Values from experiment

UCo (UCo type, bcc, I213, 16 atoms per cell) | measured | volume of the unit cell 256.7 Å³
ErOCl (P4/nmm, Z = 2, powder, Guinier XRD) | measured | volume of the unit cell 99.04 Å³
ScSi2 (P6/mmm, Z = 1, diffraction) | measured | volume of the unit cell 45.05 Å³
CoFeTiAl (Y structure, F-43m, 16 atoms per cell, powder, 300 K, XRD Rietveld refinement) | measured | volume of the unit cell 200.3 Å³
BiF3 (cubic, Fm-3m, Z = 4) | measured | volume of the unit cell 201.2 Å³
SnPSe3 (P21/c, Z = 4, diffraction) | measured | volume of the unit cell 504.7 Å³
SrMnSn (P4/nmm, Z = 2, diffraction) | measured | volume of the unit cell 167.4 Å³
NaAlSi2O6 (C2/c, Z = 4, 259 K, diffraction) | measured | volume of the unit cell 401.8 Å³
BaMgF4 (Cmc21, Z = 4, 295 K, powder X-ray diffraction) | measured | volume of the unit cell 348.6 Å³
CeBr3 (Y(OH)3 type, P63/m, Z = 2) | measured | volume of the unit cell 243 Å³
LiLa3SiS7 (hexagonal, P63, 24 atoms per cell) | measured | volume of the unit cell 532.4 Å³
Cd2Os2O7 (pyrochlore, Fd-3m, 88 atoms per cell, single crystal, 180 K, single-crystal X-ray diffraction) | measured | volume of the unit cell 1049 Å³
LiBH12N4 (Pca21, 72 atoms per cell, 298 K, diffraction) | measured | volume of the unit cell 598.4 Å³
PdTi2 (C11b, I4/mmm, 6 atoms per cell) | measured | volume of the unit cell 95.86 Å³
HfGeIr (Pnma, Z = 4, polycrystal, 295 K, powder XRD) | measured | volume of the unit cell 195.9 Å³
Cu2MnIn (L2_1 (Heusler), Fm-3m, 16 atoms per cell) | measured | volume of the unit cell 236.8 Å³
TiNiSn (half-Heusler, MgAgAs type, F-43m, 12 atoms per cell) | measured | volume of the unit cell 208.5 Å³
Tl (α, hexagonal, P63/mmc, 2 atoms per cell) | measured | volume of the unit cell 56.9 Å³
FeGa2O4 (spinel, Fd-3m, 56 atoms per cell) | measured | volume of the unit cell 588.5 Å³
NdTe3 (Cmcm, Z = 4, diffraction) | measured | volume of the unit cell 488.2 Å³
BaY2ZnO5 (Pnma, 36 atoms per cell, diffraction) | measured | volume of the unit cell 497 Å³
Mo5Si3 (I4/mcm, 32 atoms per cell, powder XRD) | measured | volume of the unit cell 456.8 Å³
Dy (hcp, P63/mmc, 2 atoms per cell, 293 K, X-ray diffraction) | measured | volume of the unit cell 63.3 Å³
Ga2Au (Fm-3m, 12 atoms per cell, diffraction) | measured | volume of the unit cell 222.9 Å³
Ti3Au (Pm-3m, 4 atoms per cell, diffraction) | measured | volume of the unit cell 71.32 Å³
CeB6 (Pm-3m, Z = 1, 300 K, X-ray diffraction) | measured | volume of the unit cell 70.91 Å³
Fe3P2H6O11 (Pbcn, Z = 4, diffraction) | measured | volume of the unit cell 822.2 Å³
Au2PbP2 (Cmcm, Z = 4, X-ray diffraction) | measured | volume of the unit cell 412.9 Å³
AlH2Pb3OF9 (P-1, Z = 2, diffraction) | measured | volume of the unit cell 416 Å³
MgTiO3 (geikielite, R-3, hexagonal axes, 30 atoms per cell, powder, 298 K, average of database entries) | measured | volume of the unit cell 307.8 Å³
Th3P4 (Th3P4 type, I-43d, Z = 4) | measured | volume of the unit cell 636.1 Å³
GdRhIn2 (Cmcm, Z = 4, X-ray diffraction) | measured | volume of the unit cell 345.4 Å³